Calculated properties

GaP, -1% equibiaxial strain in (111); DFT-PBEsol; B$_{0}$ 91 GPa [measured: unstrained GaP (zincblende, F-43m): bulk modulus 88 GPa]
face-centered cubic Hf; LDA (VWN); density of states within about 0.4 eV of the Fermi energy 1.416 states/eV per atom
HfO2: polar orthorhombic HfO2 with 1 N and 3 H added, and 1 O removed, in charge state −1, structure ccfd73; DFT-r2SCAN; E$_{rel}$ (start = 0) -1.30 eV
NiCoSe$_{2}$ (space group P-3m1), j: 1.1, double counting: fixed, kelvin: 600; PBEsol+DMFT at 600 K with J = 1.1 eV and a fixed double counting; magnetic-ion share of the DMFT DOS at the gap edge where that share is smaller (0 if gapless or if a wide band sets the gap) 0.0 %
KPdAlBr$_{6}$ (space group P-1); r2SCAN+rVV10; density 3.63 g/cm^3; E$_{coh}$ 3.13 eV per atom
CaBiO$_{3}$ (space group R3); r2SCAN+rVV10; electron DOS mass 1.53 m_e; smallest principal value of the conduction-band effective mass tensor 0.69 m_e; m*$_{e}$ along the heaviest axis 0.72 m_e; energy separation to the next conduction band at the CBM 3.44 eV; m*$_{DOS}$,h 7.59 m_e; minimum eigenvalue of the hole effective-mass tensor 1.14 m_e
Hf3Cl10 (space group P-1); r2SCAN, of the electrons alone, at long wavelengths; refractive index anisotropy (Δn) 0.874; refraction index 2.017
SiI$_{3}$ (space group R-3); r2SCAN+D4; calculated energy gap 3.2 eV
CaWO$_{4}$ (space group I4$_{1}$/a); DFT-r2SCAN; m$_{h}$* along the heaviest direction 18.61 m_e; VB1–VB2 splitting at the VBM 0.00 eV; minimum CB to CB+1 separation ΔE$_{min}$ around the CBM 0.16 eV; minimum splitting between the top two valence bands near the VBM 0.00 eV
pyrite-type RuS$_{2}$; DFT-PBEsol; Hill-averaged Poisson ratio 0.226; longitudinal acoustic velocity (polycrystalline average) 7.691 km s⁻¹; polycrystalline shear wave velocity 4.577 km s⁻¹; θ$_{D}$ from the mean sound velocity 619.0 K
ScRe$_{4}$Si$_{2}$ (space group Cmmm), element: Sc; a learned potential, harmonic, on a structure that the potential relaxed and DFT didn't; lowest Γ-point optical phonon frequency from a machine-learned potential (negative if imaginary) 139 cm^-1; highest Γ-point phonon frequency without LO-TO splitting (machine-learning potential) 506 cm^-1; minimum phonon frequency over cell-doubling q-points with a machine-learned interatomic potential (negative values denote imaginary frequencies) 42 cm^-1; frequency of the most unstable phonon mode with a machine-learned interatomic potential (negative, or 0 if all modes are stable) 0 cm^-1; maximum phonon frequency (machine-learning potential) 511 cm^-1; first moment of the normalised phonon DOS from a machine-learned potential 211 cm^-1
ZrNb2 (space group P-3m1); DFT-r2SCAN; average volume per atom 20 Å3/atom
LiCaI$_{3}$ (space group C2/m), temperature: 300; PET-OMAD, anharmonic (SCPH) (on a structure that the potential relaxed and DFT didn't); static ω$_{min}$ in the supercell (SCPH, ML potential, T = 300 K) 16 cm^-1; lowest cell-doubling ω$_{static}$ (SCPH, 300 K, MLIP) 16 cm^-1; SCPH anharmonicity score at 300 K computed with a machine-learned interatomic potential 0.40; vibrational free energy F$_{vib}$ at T = 300 K (SCPH, ML potential) -67.4 meV/atom; SCPH stabilisation temperature with a machine-learned force field 0.0 K
Zn2Ni2TiSiO8 (space group Imm2); DFT-HSE06; calculated energy gap 4.5 eV
Ca$_{4}$SeS$_{3}$ (space group Pm-3m); PET-OMAD-S (machine-learned potential); average volume per atom 23 Å3/atom
LiBeB (space group P2$_{1}$/m); DFT-PBE; density 1.42 g/cm^3; decomposition energy ΔE$_{d}$ (compound minus competing phases) -20 meV/atom; E$_{coh}$ 3.99 eV per atom; total DOS at the Fermi energy 0.11 per eV per atom
Na$_{3}$PO$_{4}$ (space group Pnma); DFT-r2SCAN; E$_{form}$ -2.3 eV per atom [measured: Na3PO4 (tetragonal, P-421c): formation enthalpy -1917 kJ/mol, or -2.484 eV/atom (298 K)]
RbCdAs (space group P6$_{3}$/mmc); r2SCAN+rVV10 with independent particles and r2SCAN+rVV10's gap; high-frequency dielectric constant ε$_{∞}$ in the independent-particle approximation 13.16; variation of the optical absorption onset with polarisation 1.58 eV
CrCoB2 (space group I-4m2); DFT-PBE; density 6.81 g/cm^3; decomposition energy ΔE$_{d}$ (compound minus competing phases) 11 meV/atom; E$_{coh}$ 5.87 eV per atom; total DOS at the Fermi energy 0.37 per eV per atom
SmCd$_{3}$ (space group Pm-3m); r2SCAN with the coupling to phonons; electronic heat capacity coefficient γ$_{el}$ (r2SCAN functional) 16.18 mJ/(mol K²)
C14 VBe$_{2}$; DFT-r2SCAN; net magnetization 0.0 μ_B/atom
SrIrPb$_{3}$ (space group I4mm); linear response in PBEsol; electron-phonon mass enhancement parameter λ 0.43
LaPt$_{5}$ (space group P6/mmm); PET-MAD-S 1.6 (machine-learned potential); average volume per atom 19 Å3/atom [measured: volume 18.42 Å³/atom (diffraction)]
c-BAs, +1.5% equibiaxial strain in (001); GW (G0W0@PBEsol); calculated minimum vertical band gap 3.842 eV [measured: unstrained BAs (F-43m): smallest direct gap 4.12 eV (298 K, ellipsometry)]
ZnTe, +0.8% equibiaxial strain in (001); DFT-PBEsol; B$_{0}$ 50 GPa [measured: unstrained ZnTe (F-43m): bulk modulus 51 GPa]
TbRhIn$_{5}$ (space group P4/mmm); DFT-PBE (remark: 4f moments left out); net magnetization 0.0 μ_B/atom
Sr$_{2}$HfZrO$_{6}$ (space group Pmm2), pressurized to 9 GPa; DFT-r2SCAN (remark: doubtful); hole effective mass (harmonic mean over directions) 1.203 m_e
Zr$_{3}$TiO$_{8}$ (space group I-42m); DFT-r2SCAN; net magnetization 0.0 μ_B/atom
Cd$_{3}$Sn$_{2}$MgO$_{6}$ (space group P4mm), pressurized to 3 GPa; rVV10; average volume per atom 15 Å3/atom
SrPd2Bi2 (space group P4/nmm), wavelength: 633, thickness: 10; DFT-PBE; lowest of the three principal plasma energies 2.51 eV; reflectance at 633 nm 44 %; plasmonic figure of merit −ε′/ε″ at 633 nm 0.35; lightness in CIE L*a*b* colour space 68; a* 3; CIE b* -4
GaAl$_{2}$P$_{3}$ (space group P3m1), -2.4% equibiaxial strain in (0001); GW (G0W0@PBE); calculated energy gap 2.0 eV
C15 ZrV2 (space group Fd-3m); DFT-PBEsol; Hill-averaged Poisson ratio 0.456; longitudinal acoustic velocity (polycrystalline average) 5.018 km s⁻¹; polycrystalline shear wave velocity 1.424 km s⁻¹; θ$_{D}$ from the mean sound velocity 192.2 K [measured: Debye temperature 230 K (from the room-temperature elastic constants, on a polycrystal)]